Calculated properties

We ran r2SCAN+rVV10 on 1T-FeTe2 and found that its atomic volume is 24.6 Å^3/atom. Experimentally, FeTe2 (Pnnm) has a volume of 21.44 Å³/atom (diffraction).
We ran r2SCAN+rVV10 on tetragonal Cu2FeGeTe4 in #121 and found that its bulk modulus B0 is 57 GPa.
We ran HSE06 on the tetragonal GeO4Ra2(001) surface in #139 (13.3 Å film) and found that its surface formation energy is 0.19 J m-2.
We ran HSE06 on the point defect V_{Ru}× in tetragonal Ba3Ga4Ru4 in #121 (33-atom cell) and found that its computed ε(lowest unoccupied) − ε(highest occupied) is 0.000 eV.
We ran PBEsol on trigonal BiRb2SbSn2 in #156 and found that its E_form is -0.30 eV atom⁻¹.
We ran r2SCAN+rVV10 on triclinic C8HCsN4O2 in #2 and found that its E_form is -0.20 eV atom⁻¹.
When the cubic Nb4O12Sr3(310) surface in #229 is calculated with r²SCAN, the surface formation energy is 1.31 J m-2.
When tetragonal CdCu4S8Sn2Zn in #111 is calculated with r²SCAN, the mean onsite force constant of the copper atoms is 58 N/m, the mean onsite force constant of the cadmium atoms is 102 N/m, the mean onsite force constant of the zinc atoms is 92 N/m, the mean onsite force constant of the tin atoms is 205 N/m and the mean onsite force constant of the sulfur atoms is 142 N/m.